Calculated properties

compound & symmetry & system & theory & remark & result & experimental value \\
\hline
ScTeSe4 & C2/m & - & r2SCAN+rVV10 & - & DOS(EF) 0.45 per eV per atom & - \\
ordered TiAuCuIn0.5Al0.5 & #115 & - & PET-OMat-S (machine-learned potential) & - & minimum optical phonon frequency ω_min at the Γ point (imaginary modes negative) 23.00 cm-1 & - \\
barium aluminate & #5 & - & PBEsol & - & computed bandgap energy 3.97 eV & BaAl2O4 (P63): optical gap 6.5 eV (roughly, at 10 K, by ultraviolet excitation spectroscopy, on a powder) \\
ordered MgZr0.5Ti0.5O3 & #146 & +3% biaxial strain in the (11-20) plane & r2SCAN & - & atomic volume 11.2 A^3/atom & - \\
Ca3NSb & #221 & - & r2SCAN shifted to the HSE06 gap & - & direct absorption coefficient at 589 nm 5.2 per μm; limiting efficiency of a 0.5-micrometre-thick solar cell based on the direct absorption spectrum 31.7 % & - \\
B2O6SrY & #148 & - & r2SCAN & - & atomic volume 13.3 A^3/atom & - \\
9R-barium ruthenate & - & (10-11) facet, outermost layer BaO, subsurface Ba, from the bulk band edges & r2SCAN & - & conduction band minimum below the vacuum level 2.09 eV & - \\
O6Os2Ru & #136 & double counting: following, bands: pbesol, kelvin: 600 & PBEsol+DMFT at 600 K & - & smaller of the magnetic-ion shares of the valence and conduction band edge states in DMFT, taken as 0 when no gap exists or a wide band sets it 0.00 % & - \\
BaFSbSe2 & #2 & - & r2SCAN+rVV10 & - & phonon free energy Fph(50 K) 24 meV per atom; phonon free energy Fph(100 K) 18 meV per atom; phonon free energy Fph(200 K) -7 meV per atom; phonon free energy Fph(298 K) -44 meV per atom; phonon free energy Fph(600 K) -199 meV per atom; phonon free energy Fph(1000 K) -465 meV per atom & - \\
CMn2 & #162 & - & r2SCAN & - & imaginary part of the interband dielectric function at 3 eV 13; imaginary part of the interband dielectric function at 5 eV 9.1 & - \\
CrP2V & #164 & - & r2SCAN + SOC & - & m_orb(V) for M ∥ [1 2 −3] -0.017 μ_B; orbital moment per V atom (M ∥ a) -0.010 μ_B & - \\
Zn4STe3 & P3m1 & - & PBEsol & - & E_f -0.45 eV atom⁻¹ & - \\
CdPrTl & #194 & - & r2SCAN & - & Fermi-level DOS projected onto Pr 5d orbitals (per eV per Pr atom) 0.92; Fermi-level DOS projected onto Cd 4d orbitals (per eV per Cd atom) 0.016; Fermi-level DOS projected onto Tl 6s orbitals (per eV per Tl atom) 0.011; Fermi-level DOS projected onto Tl 6p orbitals (per eV per Tl atom) 0.43 & - \\
Al8Sc3Zr & #160 & - & r2SCAN & - & average QTAIM atomic volume of Sc 12.7 Å3; average QTAIM atomic volume of Zr 18.4 Å3; average QTAIM atomic volume of Al 19.7 Å3 & - \\
AgAsO6Rh & #163 & - & r2SCAN & - & first-neighbor distance r(As–O) 1.84 Å; first-neighbor distance r(Rh–O) 1.94 Å; first-neighbor distance r(Ag–O) 2.26 Å & - \\
Ga10LiMgO16 & #20 & wavelength: 633, thickness: 10 & PBEsol & - & CIELAB red–green component -4; colour coordinate b* -8; metric chroma (C*) 9; solar-weighted absorptance of a planar surface 74 %; visible light transmittance of a film 10 nm thick 97 %; spectral width of the hyperbolic region 0.00 eV & - \\
Cu4ZnFeGe2S8 & Amm2 & - & r2SCAN and HSE06 & - & centre of the most intense infrared absorption band 355 cm-1; integrated intensity of the strongest infrared absorption band 387 km/mol; IR intensity summed over all modes 2929 km/mol; wavenumber of the highest-lying longitudinal polar phonon 383 cm-1 & - \\
Li3PmTb2Se6 & C2/m & - & HSE06 & 4f levels left out & computed bandgap energy 2.25 eV & - \\
MnSiV6 & #200 & - & r2SCAN & - & Drude plasma energy ħΩ_p 3.03 eV; r.m.s. Fermi speed 2.61 ×10⁵ m/s; electrical resistivity times electron MFP 14.9 ×10⁻¹⁶ Ω m²; spin polarization of the current 25 % & - \\
Sc5Te8 & #12 & - & OFR2 & - & DOS within ~0.4 eV of EF 0.303 states/eV per atom & - \\
Bi(SO4)F & Pnma & - & HSE06 & - & computed direct band gap 5.75 eV; computed SOC-corrected band gap 4.33 eV; computed min. direct gap (incl. SOC) 4.36 eV & - \\
tin tetrabromide & #121 & - & rev-vdW-DF2 & - & minimum optical phonon frequency ω_min at the Γ point (imaginary modes negative) 39.91 cm-1 & - \\
amorphous gallium-tellurium-selenium (13 at.% Ga, 69 at.% Te and 18 at.% Se) & - & - & r2SCAN+rVV10 & a learned potential made the glass & dens. 5.47 g cm⁻³ & - \\
Ca5Ge3H & I4/mcm & - & r2SCAN & - & electric field gradient Vzz at H 0.07 ×10²¹ V/m²; (Vxx − Vyy)/Vzz at the H site 0.00; H quadrupolar coupling constant CQ (absolute value) 0.0052 MHz; highest H NQR frequency 0.0039 MHz & - \\